Calculated properties

## Au3Cu in Pm-3m, +2.4% shear strain between [110] and [001]
PET-OMat-S (machine-learned potential) results
lowest optical-branch frequency at the BZ center (negative for an imaginary mode): 71.58 cm-1

## Co₃LaSi₂ in P6/mmm, hexagonal
DFT (r2SCAN) results
shear modulus: 98.2 GPa
tensile modulus: 246 GPa
Poisson's ratio ν: 0.25
density: 7.22 g/cc
incompressibility K: 163 GPa
universal anisotropy index A^U: 0.03

## In4P6N12S in Cm
r²SCAN + SOC results
remark: The undoped crystal's own electrons and holes change the coefficient by 10 μV/K or more up to 10¹⁹ per cm³ at 900 K, and the second set's often at heavier doping and lower temperature too. Those values hang on the gap, and on giving electrons and holes the same relaxation time. r2SCAN usually makes a gap too narrow. HSE06 gives these bands a gap of 1.52 eV
largest principal value of the undoped σ/τ tensor at 600 K: 0.00071 ×10¹⁸ per Ω m s
largest principal value of the undoped σ/τ tensor at 900 K: 0.028 ×10¹⁸ per Ω m s
electrical conductivity divided by relaxation time (undoped, second-best conducting axis, 600 K): 0.00037 ×10¹⁸ per Ω m s
electrical conductivity divided by relaxation time (undoped, second-best conducting axis, 900 K): 0.015 ×10¹⁸ per Ω m s
undoped σ/τ along the least conducting axis at 600 K: 0.00031 ×10¹⁸ per Ω m s
undoped σ/τ along the least conducting axis at 900 K: 0.012 ×10¹⁸ per Ω m s

## Pt₃LaB in P4mm, tetragonal
DFT (r2SCAN) results
reflectance at 450 nm: 54 %
reflectance at 550 nm: 56 %
reflectance at 633 nm: 62 %
reflectance at 650 nm: 61 %

## C₈H₁₈Cl₃O₅Pr in P1̄, triclinic
r²SCAN+rVV10 results
hole effective mass mh* at 4° from [100]: 2.7 m_e
effective mass of holes at 4° to the ac-plane normal: 21 m_e

## beta-BeO, copper substitutional on beryllium (Cu_{Be})
r²SCAN with HSE06 band edges results
remark: further charges may be stable
zero-phonon line for electron capture in charge state 0: 5.00 eV
Franck-Condon shift dFC for capture of an electron by a center of charge 0: 1.15 eV
mean energy of the phonons coupled to electron capture by a center of charge 0: 109 meV
HR factor S, lower limit (e⁻ capture, charge state 0): 10.5
classical nonradiative multiphonon (NMP) barrier for electron capture in charge state 0: 3.22 eV
luminescence band maximum for radiative capture of an electron by the defect with charge 0: 3.85 eV

## Co₂SrBaO₆ in P6̄m2, hexagonal
r²SCAN+U shifted to the HSE06 gap results
calculated offset of the absorption onset above the band gap: 0.19 eV
direct optical absorption onset E_onset at 10 μm⁻¹: 3.01 eV
direct absorption coefficient at 589 nm: 0.00 per μm
photovoltaic efficiency limit of a 0.5 μm film from direct optical transitions: 7.2 %

## Ag₁₂La in I4/mmm, tetragonal
DFT (r2SCAN) results
width of the hyperbolic region: 0.00 eV
mean ε2 over 800–2500 nm (interband only, no Drude term): 61

## RhCs₃Cl₆ in C2/m, monoclinic
hybrid DFT (HSE06) results
calculated VBM–CBM gap: 3.62 eV

## monoclinic ZrO₂ in P2₁/c, monoclinic, calcium-carbon pair (Ca_{Zr}–C_{O})
hybrid DFT (HSE06) results
pairing energy for (C_{O}-Ca_{Zr})⁻¹ formed from C_{O}⁺¹ + Ca_{Zr}⁻² (energy cost of separating the pair): 0.86 eV
pairing energy for (C_{O}-Ca_{Zr})⁻² formed from C_{O}⁰ + Ca_{Zr}⁻² (energy cost of separating the pair): 0.23 eV
pairing energy for (C_{O}-Ca_{Zr})⁻⁴ formed from C_{O}⁻² + Ca_{Zr}⁻² (energy cost of separating the pair): -1.39 eV

## VCu₃O₅ in P2/m, monoclinic
r²SCAN+U results
net spin moment: 0.00 μB per atom

## Al2B3N5 in R3m, at 10 GPa
DFT (r2SCAN) results
V/N: 7.4 Å³ per atom

## Ca3S2BrCl in Cm
DFT-PBEsol results
lowest optical-branch frequency at the BZ center (negative for an imaginary mode): 80.64 cm-1
mean clamped-ion dielectric constant: 3.872
static refractive index n(0) averaged over directions: 1.968

## Ti₃ScN₄ in C2/m, monoclinic
DFT (r2SCAN) results
density: 5.11 g/cc
energy relative to competing phases: 11 meV atom⁻¹
D(EF): 0.39 per eV per atom

## InTi₂N in C2/m, monoclinic
SevenNet-0 (machine-learned potential) results
V/N: 14.6 Å³ per atom

## C19H14Au2Cl2NP in P-1
r²SCAN+rVV10 results
EFG tensor eigenvalue Vzz for N: -1.70 ×10²¹ V/m²
N-site field-gradient asymmetry parameter: 0.87
magnitude of the N quadrupole coupling constant: 0.842 MHz
highest N NQR frequency: 0.815 MHz
EFG tensor eigenvalue Vzz for P: -5.66 ×10²¹ V/m²
P-site field-gradient asymmetry parameter: 0.33

## Au₄Cu₅Ni in P4/mmm, tetragonal
DFT (r2SCAN) results
ħω_p: 6.72 eV
Fermi-surface rms average of vF: 8.78 ×10⁵ m/s
ρ·λ: 9.95 ×10⁻¹⁶ Ω m²
min. plasma freq.: 6.56 eV
highest plasma frequency ωp in any direction: 6.80 eV
ρ0λ along the best axis: 9.44 ×10⁻¹⁶ Ω m²

## NiZrHf in Cm, monoclinic
DFT (r2SCAN) results
width of the hyperbolic region: 0.00 eV
mean ε2 over 800–2500 nm (interband only, no Drude term): 43

## TiPbO₃ in P2₁/m, monoclinic
r²SCAN shifted to the HSE06 gap results
static index of refraction (electronic only): 2.21
high-frequency dielectric constant: 4.89
refractive index at a wavelength of 589 nm: 2.29
birefringence Δn at long wavelengths: 0.112
birefringence Δn at 589 nm: 0.126
Abbe number (νd): 21
observed: TiPbO3 (P4mm): refractive index 2.668 (ceramic, at 633 nm, 300 K, ellipsometry), electronic permittivity 6.25

## Zn₃Sr in Pnma, orthorhombic
DFT (r2SCAN) results
EFG tensor eigenvalue Vzz for Sr: 1.44 ×10²¹ V/m²
Sr-site field-gradient asymmetry parameter: 0.84
magnitude of the Sr quadrupole coupling constant: 10.6 MHz
highest Sr NQR frequency: 1.66 MHz

## IrTa in Cmcm, orthorhombic
r²SCAN+rVV10 results
net spin moment: 0.00 μB per atom

## Cu₂Hg₂S₃Te in Cm, monoclinic
SCAN results
remark: doubtful: it includes the strain energy of another functional's geometry
ΔEf: -0.19 eV atom⁻¹

## Ga₇Au₄Ca₃ in C2/m, monoclinic
DFT (r2SCAN) results
46 component of the elastic stiffness tensor in Voigt notation: -9.0 GPa

## Cu2O in Pn-3m, N on O's site, in the growth that favours it most
r²SCAN with HSE06 band edges results
midgap formation energy: 2.20 eV

## RhFe₂Zr₈ in C2/m, monoclinic
DFT (r2SCAN) results
maximum spin moment within an atomic sphere: 1.06 μB

## In₃AuCa₄ in P4/mmm, tetragonal
DFT (r2SCAN) results
Fermi-level DOS projected onto Ca 3d orbitals (per eV per Ca atom): 0.39
Fermi-level DOS projected onto Au 5d orbitals (per eV per Au atom): 0.057
Fermi-level DOS projected onto In 5s orbitals (per eV per In atom): 0.041
Fermi-level DOS projected onto In 5p orbitals (per eV per In atom): 0.51

## F-43m GaSb(110) on F-43m ZnTe(110)
r²SCAN+rVV10 results
work of separation: 1.07 J/m^2
shortest nearest-neighbour distance across the interface: 2.59 Å
interface dipole potential step ΔV: -0.0324 eV

## CuNaO₂ in Pmmn, orthorhombic
r²SCAN+U results
shear modulus: 43 GPa
tensile modulus: 108 GPa

## Li3SrCuN2 in I41md
DFT (r2SCAN) results
minimum Cu–N interatomic distance: 1.86 Å
minimum Li–N interatomic distance: 1.87 Å
minimum Sr–N interatomic distance: 2.61 Å

## Ni₂MgLa₂ in P4/mbm, tetragonal
DFT (r2SCAN) results
average second-order on-site IFC of La atoms: 67 N/m
average second-order on-site IFC of Mg atoms: 51 N/m
average second-order on-site IFC of Ni atoms: 29 N/m

## CuCo₄Hf in F4̄3m, cubic
DFT (r2SCAN) results
Fermi-level DOS projected onto Hf 5d orbitals (per eV per Hf atom): 0.56
Fermi-level DOS projected onto Co 3d orbitals (per eV per Co atom): 1.19
Fermi-level DOS projected onto Cu 3d orbitals (per eV per Cu atom): 0.14

## (0001) hexagonal TbH₃O₃ surface, 3.5 Å thick film
DFT-PBEsol results
surface energy: 0.31 J/m^2